Simulation summary

Formula, Symmetry, System, observed, Theory, Remark, Result
rhombohedral BaIrGa2, "R-3m, no. 166", -, -, PET-OMat-S (machine-learned potential), -, Voigt–Reuss–Hill shear modulus 23.59 GPa; E_Hill 62.81 GPa; elastic modulus C11 132.5 GPa; elastic modulus C12 71.59 GPa; elastic modulus C13 24.26 GPa; elastic modulus C33 85.57 GPa
trigonal In3PSb2, "P3m1, no. 156", -, -, r2SCAN, without LO-TO splitting, maximum zone-center phonon frequency (no LO-TO splitting) 312 1/cm
tetragonal LiPuF4, "I41/a, no. 88", -, -, r2SCAN+U, -, mean net atomic charge of Li from Bader analysis 0.92 e; mean net atomic charge of Pu from Bader analysis 2.35 e; mean net atomic charge of F from Bader analysis -0.82 e
SnSc2Se4, R-3m, -, -, r2SCAN+rVV10, -, average volume per atom 25 Å³ per atom
tetragonal Sc5As4S, "I4/m, no. 87", -, -, r2SCAN, -, N(EF) 0.21 per eV per atom
rhombohedral HgMnS2, "R3m, no. 160", -, -, r2SCAN, -, shear modulus μ 16 GPa; modulus of elasticity 43 GPa
monoclinic AgZrSi2O7, "C2, no. 5", T = 300 K, -, r2SCAN, -, 3rd-order/2nd-order force ratio in percent for thermal displacements with classical statistics 14; 4ph percentage of the scattering rate of heat-carrying modes 19; 100 × κC/(κP + κC) 18
orthorhombic Si2(CN2)N2, "Aea2, no. 41", -, -, HSE06, -, calculated band gap 5.8 eV
monoclinic Pt2Zn, "P2/m, no. 10", -, -, r2SCAN, -, N(EF) 0.48 per eV per atom
monoclinic GeNb2Te4, "P21/c, no. 14", hydrogen interstitial defect, -, r2SCAN+rVV10 with HSE06 band edges, -, donor level (+/0) above Ev 0.04 eV; donor level (+/0) below Ec 0.20 eV
rhombohedral RbBiF6 (rubidium hexafluorobismuthate), "R-3, no. 148", -, -, r2SCAN, -, principal EFG component Vzz at the Rb site 3.25 ×10²¹ V/m²; Rb quadrupolar asymmetry parameter ηQ 0.00; magnitude of the Rb quadrupole coupling constant 10.5 MHz; highest Rb NQR frequency 5.25 MHz; principal EFG component Vzz at the Bi site -7.19 ×10²¹ V/m²; Bi quadrupolar asymmetry parameter ηQ 0.00
triclinic NiTa2Te2O10, "P-1, no. 2", -, -, r2SCAN+U, -, single-crystal elastic constant C24 -16.0 GPa; single-crystal elastic constant C25 -11.3 GPa; single-crystal elastic constant C26 -19.4 GPa; single-crystal elastic constant C34 1.2 GPa; single-crystal elastic constant C35 40.8 GPa; single-crystal elastic constant C36 1.9 GPa
monoclinic thallium gallium diselenide, -, -, volume 28.00 Å³/atom (diffraction), RPBE, it relaxed far from the starting structure, average volume per atom 33 Å³ per atom
Al3InS6, Cm, -, -, PBEsol, -, lowest optical phonon frequency at Γ (imaginary shown as negative) 56.48 1/cm; one-third of the trace of the high-frequency dielectric tensor 4.616; mean long-wavelength refractive index 2.148
orthorhombic CsMg2Cd2As3, "Pmmm, no. 47", -, -, r2SCAN, -, lowest optical phonon frequency at Γ (imaginary shown as negative) 40.76 1/cm; average κL at room temperature 1.611 W m⁻¹ K⁻¹; orientation-averaged phonon thermal conductivity at room temperature for isotopically pure material 1.620 W m⁻¹ K⁻¹
orthorhombic K2TlVO4, "Pmmn, no. 59", -, -, r2SCAN, -, E(VB) − E(VB−1) 0.00 eV
monoclinic Sc2Ti4Ga3C3, "C2/c, no. 15", -, -, r2SCAN, -, Ga 4p orbital occupancy per atom 2.5; band center ε_4p − EF of occupied Ga states -2.78 eV; C 2p orbital occupancy per atom 3.4; band center ε_2p − EF of occupied C states -3.13 eV
triclinic MgTi3V5O16, "P1, no. 1", -, -, r2SCAN+U, -, depth of the other spin channel's band edge below the valence band maximum 1.99 eV; fully spin-polarised energy range at the bottom of the conduction band 0.71 eV
tetragonal ZrRh4Zn2Ga, "P4/mmm, no. 123", -, -, r2SCAN, -, single-crystal elastic constant C11 305 GPa; single-crystal elastic constant C12 121 GPa; single-crystal elastic constant C13 164 GPa; single-crystal elastic constant C33 276 GPa; single-crystal elastic constant C44 95.5 GPa; single-crystal elastic constant C66 85.4 GPa
rhombohedral Ca2LaCu2Al7, "R-3m, no. 166", -, -, r2SCAN, -, mean net atomic charge of Ca from Bader analysis 1.26 e; mean net atomic charge of La from Bader analysis 1.39 e; mean net atomic charge of Cu from Bader analysis -1.57 e; mean net atomic charge of Al from Bader analysis -0.11 e
orthorhombic AgNb3O8, "Ibam, no. 72", interstitial silver, -, r2SCAN with HSE06 band edges, further charges may be stable, transition level (3+/+) above Ev 0.23 eV; transition level (3+/+) below Ec 2.80 eV
monoclinic Ca8Gd15AuO32, "C2/m, no. 12", -, -, r2SCAN, -, E_hull (compound itself excluded from the hull) 100 meV per atom
KSb, P21/c, "Sb vacancy, site 4e at 0.32 0.6 0.29", -, r2SCAN+rVV10 with HSE06 band edges, further charges may be stable, transition level (+/-) above Ev 0.75 eV; transition level (+/-) below Ec 0.48 eV
cubic Ru3Ge4As3, "Im-3m, no. 229", -, -, r2SCAN with spin-orbit coupling, -, "signed inversion gap at the r2SCAN level (positive if normal, negative if inverted) 0.66 eV"